Computed values

Within r²SCAN+U, MnRbCs2O4 (#11) is found to have a crystallographic density Dx of 4.36 g/cc and an energy above the convex hull of competing phases of 5 meV atom⁻¹.
Co2Cs3O5 (#6) was studied in r²SCAN+U, where its crystallographic density Dx equals 4.59 g/cc and its energy above the convex hull of competing phases equals 28 meV atom⁻¹.
GdLaI5Br (#1) was studied in DFT (r2SCAN), where its crystallographic density Dx equals 4.37 g/cc, its energy above the convex hull of competing phases equals 23 meV atom⁻¹ and its energy of cohesion equals 3.71 eV per atom.
Within DFT (r2SCAN), Al2NiLi2O5 (#8) is found to have a crystallographic density Dx of 4.21 g/cc, an energy above the convex hull of competing phases of 32 meV atom⁻¹ and an energy of cohesion of 5.50 eV per atom.
Within DFT (r2SCAN), Co6H (P-3m1) is found to have a crystallographic density Dx of 8.72 g/cc, an energy of cohesion of 4.35 eV per atom and an electronic density of states at the Fermi level N(EF) of 0.55 per eV per atom.
When CaC2 (C2/m) is measured, the density is 2.17 g/cm³ (III, X-ray density). CaC2-III was studied in DFT (r2SCAN), where its crystallographic density Dx equals 2.20 g/cc and its energy of cohesion equals 5.91 eV per atom.
In experiments on GaCa (Cmcm), a = 4.193, b = 11.447, c = 4.385 Å (diffraction, on the paper's own axes). GaCa (#63) was studied in DFT (PBEsol), where its crystallographic density Dx equals 3.677 g/cc, its average nearest-neighbor distance equals 2.885 Å, its unit-cell parameter a equals 3.949 Å and its unit cell dimension b equals 11.47 Å.
As measured, unstrained MgKF3 (perovskite, Pm-3m) has a density of 3.15 g/cm³. perovskite MgKF3 (+0.8% equibiaxial strain in (001)) was studied in DFT (PBEsol), where its crystallographic density Dx equals 3.107 g/cc, its average nearest-neighbor distance equals 2.165 Å, its distance from magnesium to the closest atom in its first coordination shell equals 1.987 Å, its longest Mg bond length in the first coordination shell equals 2.012 Å and its strain perpendicular to the (001) plane equals -0.439 %.
Within r²SCAN+U, FeS2O6F2 (#1) is found to have a crystallographic density Dx of 3.04 g/cc and an energy above the convex hull of competing phases of 23 meV atom⁻¹.
In experiments on SbSeBr (Pnma), the density is 5.57 g/cm³ (298 K, X-ray). SbSeBr (#62) was studied in optB86b-vdW, where its crystallographic density Dx equals 4.97 g/cc.
Bi2OS2 (#129) was studied in r²SCAN+rVV10, where its crystallographic density Dx equals 7.61 g/cc, its energy above the convex hull of competing phases equals -6 meV atom⁻¹ and its energy of cohesion equals 3.58 eV per atom.
Pd2CsH4 (#123) was studied in DFT (r2SCAN), where its crystallographic density Dx equals 4.59 g/cc, its energy of cohesion equals 2.69 eV per atom and its electronic density of states at the Fermi level N(EF) equals 0.198 per eV per atom.
InScAg2F12 (#2) was studied in DFT (r2SCAN), where its crystallographic density Dx equals 4.30 g/cc, its energy above the convex hull of competing phases equals 15 meV atom⁻¹ and its energy of cohesion equals 3.75 eV per atom.
TcLaKO4 (#129) was studied in DFT (r2SCAN), where its crystallographic density Dx equals 5.30 g/cc, its energy above the convex hull of competing phases equals 70 meV atom⁻¹ and its energy of cohesion equals 5.59 eV per atom.
Within DFT (r2SCAN), Th2SrRaO6 (#11) is found to have a crystallographic density Dx of 8.05 g/cc, an energy above the convex hull of competing phases of 59 meV atom⁻¹ and an energy of cohesion of 6.80 eV per atom.
Within DFT (r2SCAN), ScEuNa2O4 (#8) is found to have a crystallographic density Dx of 4.94 g/cc, an energy above the convex hull of competing phases of 64 meV atom⁻¹ and an energy of cohesion of 5.24 eV per atom.
Within DFT (r2SCAN), CaLi2GeO4 (#121) is found to have a crystallographic density Dx of 3.66 g/cc, an energy above the convex hull of competing phases of -15 meV atom⁻¹ and an energy of cohesion of 5.01 eV per atom.
CoNiBe2 (Fm-3m) was studied in DFT (r2SCAN), where its crystallographic density Dx equals 6.60 g/cc, its energy of cohesion equals 4.60 eV per atom and its electronic density of states at the Fermi level N(EF) equals 0.33 per eV per atom.
spinel Y2CdSe4 (Fd-3m) was studied in r²SCAN+rVV10, where its crystallographic density Dx equals 5.05 g/cc, its energy above the convex hull of competing phases equals 3 meV atom⁻¹ and its energy of cohesion equals 4.74 eV per atom.
FeNa2CsAs2 (#12) was studied in DFT (r2SCAN), where its crystallographic density Dx equals 3.92 g/cc, its energy above the convex hull of competing phases equals 44 meV atom⁻¹ and its energy of cohesion equals 2.65 eV per atom.
Within r²SCAN+rVV10, Nb2CCl2 (R-3m) is found to have a crystallographic density Dx of 5.32 g/cc, an energy of cohesion of 6.03 eV per atom and an electronic density of states at the Fermi level N(EF) of 0.344 per eV per atom.
Within DFT (r2SCAN), In2NiBa7 (#44) is found to have a crystallographic density Dx of 4.19 g/cc, an energy above the convex hull of competing phases of 128 meV atom⁻¹, an energy of cohesion of 2.52 eV per atom and an electronic density of states at the Fermi level N(EF) of 0.64 per eV per atom.
SnNaP (#186) was studied in rev-vdW-DF2, where its crystallographic density Dx equals 3.74 g/cc and its energy above the convex hull of competing phases equals -40 meV atom⁻¹.
Within DFT (r2SCAN), In2HgMg (#139) is found to have a crystallographic density Dx of 8.03 g/cc, an energy of cohesion of 1.81 eV per atom and an electronic density of states at the Fermi level N(EF) of 0.405 per eV per atom.
Zn5Ca (#191) was studied in DFT (r2SCAN), where its crystallographic density Dx equals 5.97 g/cc, its energy above the convex hull of competing phases equals -20 meV atom⁻¹, its energy of cohesion equals 1.84 eV per atom and its electronic density of states at the Fermi level N(EF) equals 0.31 per eV per atom.
SnHg3F6 (#12) was studied in DFT (r2SCAN), where its crystallographic density Dx equals 7.78 g/cc, its energy above the convex hull of competing phases equals -22 meV atom⁻¹ and its energy of cohesion equals 2.93 eV per atom.
Measurements on PtB (hexagonal, P63/mmc) find a density of 17.25 g/cm³ (theoretical density from lattice). PtB (R-3m) was studied in DFT (PBE), where its crystallographic density Dx equals 14.49 g/cc, its energy of cohesion equals 6.07 eV per atom and its electronic density of states at the Fermi level N(EF) equals 0.20 per eV per atom.
Li5S2Cl (P3m1) was studied in DFT (r2SCAN), where its crystallographic density Dx equals 1.64 g/cc, its energy above the convex hull of competing phases equals 31 meV atom⁻¹ and its energy of cohesion equals 3.51 eV per atom.
FeMnF6 (#147) was studied in r²SCAN+U, where its crystallographic density Dx equals 3.11 g/cc and its energy above the convex hull of competing phases equals 18 meV atom⁻¹.
IrCaRbH6 (#160) was studied in DFT (r2SCAN), where its crystallographic density Dx equals 4.05 g/cc and its energy of cohesion equals 3.23 eV per atom.
Within DFT (r2SCAN), TiPN3 (#9) (spin-restricted) is found to have a crystallographic density Dx of 3.06 g/cc and an energy of cohesion of 5.45 eV per atom.
Within DFT (r2SCAN), Y2IrGe6 (Amm2) is found to have a crystallographic density Dx of 7.42 g/cc, an energy of cohesion of 4.81 eV per atom and an electronic density of states at the Fermi level N(EF) of 0.39 per eV per atom.